calcite CaCO3 (R-3c), +3% uniaxial strain along [0001] by AM05 (remark: doubtful) -> electron effective mass m* 1.85 m_e
rock salt CTi (Fm-3m, #225) by optB88-vdW -> atomic volume 10 Å3/atom [experimental value: volume 10.13 Å³/atom (diffraction)]
KLiTe (P4/nmm) by DFT-HSE06 -> computed band gap 3.4 eV
AuCa3Na2Sb3 (Amm2, #38) by DFT-HSE06 -> formation energy -0.8 eV atom⁻¹
GdNaO4Ti (Ama2, #40) by r2SCAN+U -> volumetric mass density 4.57 g/cm³, E_hull (compound itself excluded from the hull) 121 meV atom⁻¹
NaClO3 (P213) by DFT-HSE06 -> computed minimum direct band gap 7.52 eV
B2 MnZn by DFT-PBEsol (remark: not the ground state) -> total magnetic moment per atom 1.4 μ_B/atom
AlO3Pr (R-3c, #167) by DFT-r2SCAN -> volumetric mass density 6.69 g/cm³, E_hull (compound itself excluded from the hull) -82 meV atom⁻¹